First-principles data

Q: What does DFT (PBEsol) give for Sr2SiCN4 (#12)?
A: The formation energy from the elements is -0.70 eV/atom.

Task: estimate the r2SCAN meta-GGA result for Ca2Ni3CuP4 (#115).
Answer: formation energy from the elements -0.83 eV/atom

Task: estimate the r2SCAN meta-GGA result for ordered Ge0.5Si0.5O2 (#82).
Answer: formation energy from the elements -2.37 eV/atom

Task: estimate the optB88-vdW result for CdSn4S5 (#79) (remark: doubtful: it includes the strain energy of another functional's geometry).
Answer: formation energy from the elements -0.59 eV/atom

Task: estimate the r2SCAN meta-GGA result for Ca4MgTe5 (#166).
Answer: formation energy from the elements -1.72 eV/atom

Q: What does r2SCAN meta-GGA give for MgInAlS4 (Imma)?
A: The formation energy from the elements is -1.19 eV/atom.

In the lab, GeS2 (P21/c) shows a formation enthalpy of -125 kJ/mol (at 298 K, by fluorine bomb calorimetry).
Task: estimate the HSE06 hybrid DFT result for germanium disulfide (#122).
Answer: formation energy from the elements -0.38 eV/atom

Q: What does r2SCAN meta-GGA give for Ra3CaTa2O9 (P-3m1)?
A: The formation energy from the elements is -3.28 eV/atom.

Q: What does r2SCAN meta-GGA give for Ba3SiO4(O2) (#15)?
A: The formation energy from the elements is -2.84 eV/atom.

Q: What does rev-vdW-DF2 give for SnSTe (Pm) (Pm order with 43% unlike pairs)?
A: The formation energy from the elements is -0.26 eV/atom.

Task: estimate the r2SCAN meta-GGA result for Sc3InO (#74).
Answer: formation energy from the elements -1.55 eV/atom

Task: estimate the r²SCAN+rVV10 result for LiSrGaAl2N4 (#84).
Answer: formation energy from the elements -1.18 eV/atom

Task: estimate the r²SCAN+rVV10 result for Sb2AsTe (R-3m).
Answer: formation energy from the elements 0.05 eV/atom

Q: What does r2SCAN meta-GGA give for Cs3Au2F (#63)?
A: The formation energy from the elements is -1.15 eV/atom.

Q: What does r2SCAN meta-GGA give for Zr3Ru2Ag (P4/mmm)?
A: The formation energy from the elements is -0.46 eV/atom.

Q: What does r2SCAN meta-GGA give for CaPdAu (#74)?
A: The formation energy from the elements is -0.75 eV/atom.

Task: estimate the r²SCAN+rVV10 result for CsSnI3 (Pnma).
Answer: formation energy from the elements -1.05 eV/atom

Task: estimate the r²SCAN+rVV10 result for La3NTeSe (#11).
Answer: formation energy from the elements -1.85 eV/atom

Task: estimate the r2SCAN meta-GGA result for Ti2IrZn (#123).
Answer: formation energy from the elements -0.58 eV/atom

Task: estimate the r²SCAN+rVV10 result for FrAlS3 (#14).
Answer: formation energy from the elements -1.21 eV/atom

Task: estimate the PET-MAD-S 1.6 (machine-learned potential) result for VWRh6 (#123).
Answer: formation energy from the elements -0.34 eV/atom

As measured, ReSi (P213) has a formation enthalpy of -42.6 kJ/mol (298 K).
Q: What does revPBE give for rhenium monosilicide (#198)?
A: The formation energy from the elements is -0.27 eV/atom.

Q: What does rMS-RPBEl give for Ca2Co2Cu (#71) (remark: doubtful: it includes the strain energy of another functional's geometry)?
A: The formation energy from the elements is 0.21 eV/atom.

Task: estimate the r2SCAN meta-GGA result for YCuSnSe3 (#11).
Answer: formation energy from the elements -1.06 eV/atom